Computed values

Sn2Ge5Se2Te5 in #8, neutral germanium vacancy (V_Ge) (site 1 of 5), periodic cell with 42 atoms | CAM-B3LYP+SOC (remark: doubtful: the k-mesh, or the interpolation on it, may be too coarse) | calculated widest gap near the Fermi level 1.452 eV | calculated gap between filled and empty levels 0.532 eV
Zn4SSe2Te in #38, indium dopant on a zinc site (In_Zn) (next to 2 Se and 2 Te), on 1 of 16 sublattice sites | r²SCAN-L | calculated widest gap near the Fermi level 0.897 eV | calculated gap between filled and empty levels 0.000 eV
Mg2Cd4HgSe7 in R3m, I substituting for Se (site 3 of 7), 1 in 28 | DFT-HSE06 | calculated widest gap near the Fermi level 1.337 eV | calculated gap between filled and empty levels 0.000 eV
In2PAs in #26, gallium dopant on an indium site (Ga_In) (site 2 of 2), on 1 of 16 sublattice sites | HSE03 | calculated widest gap near the Fermi level 0.824 eV | calculated gap between filled and empty levels 0.824 eV
c-Zr3N4 in #220, platinum dopant on a zirconium site (Pt_Zr), on 1 of 12 sublattice sites | DFT-r2SCAN | calculated widest gap near the Fermi level 0.680 eV | calculated gap between filled and empty levels 0.680 eV [experiment: undoped Zr3N4 (cubic (c-Zr3N4), I-43d): band gap = 1.6 eV]
SnGe9Si2 in Cm | DFT-HSE06 | calculated widest gap near the Fermi level 0.526 eV | calculated gap between filled and empty levels 0.526 eV
yttrium indium aluminum nitride (YInAl6N8) in #6, neutral aluminum vacancy (V_Al) (site 2 of 6), periodic cell with 32 atoms | DFT-HSE06 (remark: doubtful) | calculated widest gap near the Fermi level 1.540 eV
BiAs2S4 in #1, tellurium dopant on an arsenic site (Te_As) (site 4 of 4), on 1 of 8 sublattice sites | DD-r²SCANH (remark: doubtful) | calculated widest gap near the Fermi level 0.957 eV
Ag3PSe4 in Pmn21, Si substituting for Se (site 1 of 3), 6.25% Si | DFT-HSE06 | calculated widest gap near the Fermi level 0.960 eV | calculated gap between filled and empty levels 0.960 eV
wurtzite-derived β-CuGaO2 | SCAN+rVV10 | calculated widest gap near the Fermi level 0.260 eV | calculated gap between filled and empty levels 0.260 eV [experiment: band gap = 1.47 eV (powder, diffuse reflectance absorption edge)]
InAl2P2As in #8 | r²SCAN+rVV10 | calculated widest gap near the Fermi level 1.784 eV | calculated gap between filled and empty levels 1.784 eV
Sr3GeSe4 in #31, neutral strontium vacancy (V_Sr) (site 2 of 2), periodic cell with 32 atoms | DFT-HSE06 | calculated widest gap near the Fermi level 1.372 eV | calculated gap between filled and empty levels 1.372 eV